Simulation summary

formula	space group	case	method	remark	result	lab value
antiperovskite NSbSr3	-	biaxial ε∥ = +0.8%, (111) plane	PW91	-	theoretical band gap 0.2 eV	unstrained NSbSr3 (Pm-3m): band gap = 1.15 eV (powder, diffuse reflectance)
Mg2TaNi3	P-3m1	-	r²SCAN	-	density 8.12 g cm⁻³; energy relative to competing phases 80 meV atom⁻¹; cohesive energy 4.37 eV atom⁻¹; N(EF) 0.69 per eV per atom	-
As2Ge2Te5	P-3m1, No. 164	-	GW (G0W0@r²SCAN)	-	theoretical band gap 0.5 eV	-
Mg4PS4Sc	Pm, No. 6	-	r²SCAN	-	density 2.78 g cm⁻³; energy relative to competing phases 40 meV atom⁻¹; cohesive energy 4.25 eV atom⁻¹	-
GePtTe	Pca21, No. 29	-	r²SCAN	-	theoretical band gap 0.2 eV	-
FeNaO3	R-3, No. 148	-	r²SCAN+U	-	density 3.81 g cm⁻³	-
Fe3Te	P4/nmm, No. 129	-	r²SCAN+rVV10	-	density 6.89 g cm⁻³; energy relative to competing phases 128 meV atom⁻¹; cohesive energy 4.24 eV atom⁻¹; N(EF) 0.89 per eV per atom	-
Ca2N (dicalcium nitride)	R-3m, No. 166	-	GGA-PBEsol	-	cell volume per atom 23 A^3/atom	volume = 24.02 Å³/atom (298 K, diffraction)
chalcopyrite In0.5Al0.5As	-	-	HSE	-	theoretical Eg^dir 1.58 eV; density 4.76 g cm⁻³; energy relative to competing phases 2 meV atom⁻¹	-
Co9O10	P2, No. 3	-	r²SCAN+U	-	heat of formation -1.1 eV atom⁻¹	-
BH6InRb2	P21/m, No. 11	-	a fit to the RPA's screening (on r²SCAN's bands)	-	screening parameter 1.04 Å⁻¹	-
C15 LaRu2	-	-	r²SCAN	the magnetic order is undecided	total magnetic moment per atom 0.1 μB per atom	-